DFT results

| formula | space group | case | method | remark | result | measured |
|---|---|---|---|---|---|---|
| potassium titanium tungsten phosphide K4TiWP4 | #23 | - | r2SCAN+rVV10 | the magnetic order is undecided | largest atom-resolved magnetic moment 0.81 Bohr magnetons; saturation magnetisation μ_0M_s 0.00 T; magnetic energy difference ΔE = E_other − EFM (lowest-energy other order) -1 meV per magnetic atom | - |
| Li3Ag9Au4Te8 | C2 | - | hybrid DFT (HSE06) | - | calculated E_gap 0.67 eV | - |
| potassium strontium tin antimonide KSr3SnSb | #26 | gap: G0W0, wavelength: 1064, thickness: 500 | G0W0 from r2SCAN | - | calculated Eg (G0W0, target gap for shifting the spectrum) 0.65 eV; calculated G₀W₀ gap 0.65 eV | - |
| Pa3Te | Pm-3m | - | DFT (PBE) | - | magnetization M 0.00 Bohr magnetons per atom | - |
| sodium strontium nickel germanide Na3SrNiGe | #11 | - | DFT (r2SCAN) | - | V/N 30.2 Å3/atom | - |
| scandium aluminum silicide ScAlSi | #63 | - | DFT (r2SCAN) | - | crystallographic density Dx 3.22 g cm⁻³; energy above the lowest-energy combination of other phases 11 meV/atom; atomisation energy per atom 4.71 eV/atom; electronic DOS g(EF) 0.30 per eV per atom | - |
| rock-salt LuS | - | - | DFT (r2SCAN) | - | r2SCAN plasma frequency 7.39 eV; r2SCAN resistivity of a square wire of width 8 nm at 300 K 34.3 μΩ-cm; r2SCAN electron-phonon resistivity at 77 K in the Ziman approximation 5.65 μΩ-cm; phonon-limited temperature coefficient of resistivity α (r2SCAN, 300 K) 0.35 % per K; Drude relaxation time at 300 K (r2SCAN) 3.4 fs; maximum-to-minimum directional resistivity ratio from the r²SCAN functional 1 | - |
| NbW3 | Fm-3m | - | DFT (PBE) | - | DOS near EF (about ±0.4 eV) 0.417 states/eV per atom; arithmetic mean of the Voigt and Reuss shear moduli 122.6 GPa; Young's modulus E in the Hill approximation 319.5 GPa; maximum zone-centre vibrational frequency of the computational cell 239.8 1/cm; enthalpy of mixing ΔH_mix with respect to pure Im-3m niobium and Im-3m tungsten -67.33 meV/atom; Hill-averaged Poisson ratio 0.303 | - |
| SCl6 | #160 | - | rev-vdW-DF2 | - | calculated E_gap 1.93 eV | - |
| TiGeO4 | #63 | - | DFT (r2SCAN) | - | magnetization M 0.00 Bohr magnetons per atom | - |
| Ta-Ti-Rh compound TaTiRh6 | #225 | - | PET-OMAD-S (machine-learned potential) | - | V/N 13.9 Å3/atom | - |
| SrBi3O4Br3 | I4mm | - | rev-vdW-DF2 | - | crystallographic density Dx 7.38 g cm⁻³; energy above the lowest-energy combination of other phases 35 meV/atom | - |
| lanthanum gold germanide LaAuGe | #186 | - | DFT (r2SCAN) | - | V/N 23.9 Å3/atom | volume = 23.45 Å³/atom (diffraction) |
| rubidium hafnium fluoride RbHfF5 | #64 | - | DFT (r2SCAN) | - | V/N 14.9 Å3/atom | RbHfF5 (P21/c): volume = 14.90 Å³/atom (diffraction) |
| Co-Be compound CoBe3 | #225 | - | DFT (r2SCAN) | - | crystallographic density Dx 4.35 g cm⁻³; energy above the lowest-energy combination of other phases 86 meV/atom; atomisation energy per atom 4.17 eV/atom; electronic DOS g(EF) 0.41 per eV per atom | - |
| cesium tantalum telluride CsTaTe3 | #36 | - | DFT (r2SCAN) | - | crystallographic density Dx 6.20 g cm⁻³; atomisation energy per atom 3.85 eV/atom; electronic DOS g(EF) 0.263 per eV per atom | - |
| yttrium scandium tantalum oxide YScTa2O8 | #3 | - | DFT (r2SCAN) | doubtful | mh* (harmonic average over directions) 2.601 m0 | - |
| KI2Cl | #10 | - | r2SCAN, of the electrons alone, at long wavelengths | - | Δn 1.205; refractive index 2.067 | - |
| Cs2AgSbTe4 | #121 | - | r2SCAN+rVV10 | - | crystallographic density Dx 5.45 g cm⁻³; energy above the lowest-energy combination of other phases 63 meV/atom; atomisation energy per atom 2.77 eV/atom | - |
| rock-salt ScSb | - | - | PET-OMat-S (machine-learned potential) | - | V/N 25.6 Å3/atom | volume = 24.87 Å³/atom (diffraction) |
| Pd4S | I41/amd | - | r2SCAN+rVV10 | - | crystallographic density Dx 9.80 g cm⁻³; energy above the lowest-energy combination of other phases 130 meV/atom; atomisation energy per atom 4.27 eV/atom; electronic DOS g(EF) 0.27 per eV per atom | Pd4S (P-421c): density = 10.27 g/cm³ (single crystal, 298 K) |
| RbH2SBr | Pmma | - | r2SCAN+rVV10 | - | crystallographic density Dx 2.48 g cm⁻³; energy above the lowest-energy combination of other phases 33 meV/atom; atomisation energy per atom 2.88 eV/atom | - |
| Cu2Fe2S3 | Cmcm | - | r2SCAN+rVV10 | - | ΔEf -0.33 eV/atom | - |
| cesium silver iron fluoride Cs2AgFeF6 | #225 | - | DFT (r2SCAN) | - | V/N 17.2 Å3/atom | - |